At the r²SCAN level, ZnPtC2N2 (I4/mmm) shows an average volume per atom of 14.9 Å3/atom. According to r²SCAN+rVV10, BaAlGe (P-6m2) has an average volume per atom of 28.1 Å3/atom. According to PET-OMAD-S (machine-learned potential), ZrSiO (P4/nmm) has an average volume per atom of 13.0 Å3/atom. At the PET-OMAD-S (machine-learned potential) level, HfTiH4 (P4/mmm) (remark: doubtful: it relaxed to a cell whose proportions differ from the given one's by over 8%) shows an average volume per atom of 7.8 Å3/atom. At the GFN1-xTB (tight binding) level, ordered In0.5Al0.5P (P3m1) (-4.5% biaxial strain in the (0001) plane) shows an average volume per atom of 22.3 Å3/atom. At the rev-vdW-DF2 level, Pb5S4I2 (R-3m) shows an average volume per atom of 30.3 Å3/atom. As measured, Ga3Ta (I4/mmm) has a volume of 16.05 Å³/atom (diffraction). According to r²SCAN, D022 Ga3Ta has an average volume per atom of 15.6 Å3/atom. According to r²SCAN, AlGa2In2P5 (R3m) (-3.6% biaxial strain in the (0001) plane) has an average volume per atom of 21.2 Å3/atom.